Computed values

According to SCC-DFTB (tight binding), diamond (C) (-2.4% uniaxial strain along [111]) has a strain energy of 14.72 meV atom⁻¹ and an axial stress under uniaxial loading (tensile positive) of -35.76 GPa.

According to DFT-r2SCAN, Al4 P1 Sb3 in P3m1 has an average volume per atom of 27 Å³ per atom.

At the DFT-r2SCAN level, MgAu2Ga intermetallic in P63/mmc shows an unscreened intraband plasma energy of 6.54 eV, a minimum unscreened ħω_p over polarizations of 4.35 eV, a lowest plasmon energy ħω_pl of 11.38 eV, a plasmonic figure of merit −ε′/ε″ at 633 nm of 0.33, a solar absorptance of an opaque sample of 33 % and a visible transmittance T_vis at a film thickness of 10 nm of 24 %.

According to DFT-r2SCAN, Ni2PtAl5 in Imm2 has an enthalpy of formation of -0.5 eV/atom.

At the optPBE-vdW level, the potassium lithium telluride KLiTe in P-6m2 shows an average volume per atom of 32 Å³ per atom. Measurements on KLiTe (P4/nmm) find a volume of 30.12 Å³/atom (diffraction).

At the DFT-HSE06 level, the (010) surface of MgCd3Te4 in Cm (11.5 Å film) shows a calculated bandgap of 2.5 eV.

At the r2SCAN+U and HSE06 level, Cu1 Ni2 O8 P2 in P21/c shows an electronic part of the relative permittivity (εel) of 3.20, a lattice contribution to the static dielectric constant of 3.37, a refractive index of 1.79, an optical anisotropy Δn of 0.072, a sub-gap reflectivity R of 0.080 and an electronic dipole polarizability of 14.3 Å³ per formula unit.

At the r2SCAN+U level, the gadolinium molybdenum oxide Gd3MoO7 in Pnma shows an electron DOS mass mde of 2.4 m_0, an effective conduction band density of states (300 K) of 9.2e+19 cm⁻³, an energy separation to the next conduction band of the same spin of 0.00 eV, an energy offset to the CBM of the other spin channel of 0.41 eV, a hole effective mass of 3.2 m_0 and a density of states effective mass of holes of 7.0 m_0.

According to DFT-r2SCAN, Dy-124 (Ba2DyCu4O8) has a mean atoms-in-molecules (AIM) basin volume for Ba of 22.1 Å³, a mean atoms-in-molecules (AIM) basin volume for Dy of 12.7 Å³, a mean atoms-in-molecules (AIM) basin volume for Cu of 11.1 Å³ and a mean atoms-in-molecules (AIM) basin volume for O of 12.5 Å³.

According to DFT-PBEsol, γ''-NbNi3 in I4/mmm (+1% uniaxial strain along [110]) has a softest optical mode frequency at q = 0 (negative if unstable) of 183.4 cm⁻¹.

According to DFT-r2SCAN, the tungsten molybdenum boride WMoB in Fmmm has an average volume per atom of 12 Å³ per atom.

According to r2SCAN+rVV10, pentahydrite (MgSO4·5H2O) has an elastic constant C45 of 0.2 GPa, an elastic constant C46 of 3.8 GPa and an elastic constant C56 of 1.9 GPa.

At the DFT-r2SCAN level, the barium niobium oxide BaNb8O14 in Pbam shows a G of 113 GPa and an E of 283 GPa.

At the DFT-HSE06 level, scheelite-type LuVO4 in I41/a (+2.4% biaxial strain in the (110) plane, other dimensions held) shows a calculated minimum direct band gap of 4.095 eV. Experimentally, unstrained LuVO4 (I41/amd) has a band gap of 3.8 eV (single crystal).

According to DFT-r2SCAN, B1 C2 Y2 in I4/mmm has a G of 41.9 GPa, an E of 113 GPa, a Poisson ratio of 0.35, a D_calc of 4.88 g/cm3, a K of 121 GPa and a universal anisotropy factor AU of 25.

At the DFT-HSE06 level, Li2PuBr6 in P-31m shows a calculated bandgap of 2.2 eV.